At the r2SCAN level, Ni4Pd11Se2Zn (P4/mmm, #123) shows a theoretical density of 10.21 g cm⁻³, a formation energy with respect to competing phases of 47 meV atom⁻¹ and a cohesive energy of the solid of 4.04 eV atom⁻¹. According to r2SCAN, BaCu2Se4Sn (P3121, #152) has a calculated energy band gap of 0.4 eV. In the lab, BaCu2Se4Sn (Ama2) shows an optical gap of 1.72 eV (roughly, at an unstated temperature). According to r2SCAN, CaLaRh4In2 (P-6m2) has a bare plasma frequency ω_pl of 3.27 eV, a Fermi velocity v_F (rms) of 3.97 ×10⁵ m/s, a ρ·λ of 19.7 ×10⁻¹⁶ Ω m², a minimum plasma frequency of 2.70 eV, a Drude plasma energy (maximum over directions) of 3.52 eV and a ρ × λ (best axis) of 17.8 ×10⁻¹⁶ Ω m². According to r2SCAN, a (100) slab of La2O6W (Pmn21, #31) (terminated by 2 O, with La2WO2 beneath, from the bulk band edges) has a valence band maximum below the vacuum level of 7.5 eV. At the r2SCAN+rVV10 with HSE06 band edges level, R-3m RbHoSe2(10-14) on R-3m RbTbSe2(10-14) (remark: 4f levels left out) shows a valence-band offset (RbHoSe2 minus RbTbSe2) of 0.0291 eV and a conduction-band offset (RbHoSe2 minus RbTbSe2) of 0.0547 eV. According to PBEsol, Ir3Ga2Al (P4/mmm) has a lowest q = 0 optical phonon frequency ν_opt (minus sign if imaginary) of 72.41 cm⁻¹. At the r2SCAN level, F8K2LaTl (P2/m, #10) shows a m_e* along a of 0.78 m_0, an electron effective mass along b of 1.6 m_0 and an electron effective mass along c of 1.7 m_0. According to r2SCAN and r2SCAN+rVV10, AlSbSe3 (Cmc21, #36) (remark: signs depend on the cell's orientation) has an electro-optic coefficient r33 of 4.37 pm/V, an electro-optic coefficient r42 of 4.27 pm/V, an electro-optic coefficient r23 of 4.22 pm/V, an electro-optic coefficient r51 of -1.52 pm/V and an electro-optic coefficient r13 of 0.41 pm/V. According to PBEsol, ordered In0.8Ga0.2As0.6Sb0.4 (R3m, #160) (at 3 GPa) has a lowest q = 0 optical phonon frequency ν_opt (minus sign if imaginary) of 23.01 cm⁻¹. According to r2SCAN+rVV10, Bi2Ca4Te (I-42d, #122) (remark: without LO-TO splitting) has a highest-frequency Γ mode without LO–TO splitting of 209 cm⁻¹. According to r2SCAN, Tm2AlSi2 (Immm) has a modulus of elasticity in shear of 66.0 GPa, an elastic modulus (E) of 162 GPa, a Poisson's ratio (μ) of 0.23, a theoretical density of 7.20 g cm⁻³, a bulk modulus (K) of 97.8 GPa and a universal anisotropy of 0.33. According to MACE-MPA-0+D3(BJ) (machine-learned potential), S2Se4Sn2Zr (P3m1, #156) (+1.2% uniaxial strain along [0001]) has a V/N of 25 Å^3/atom.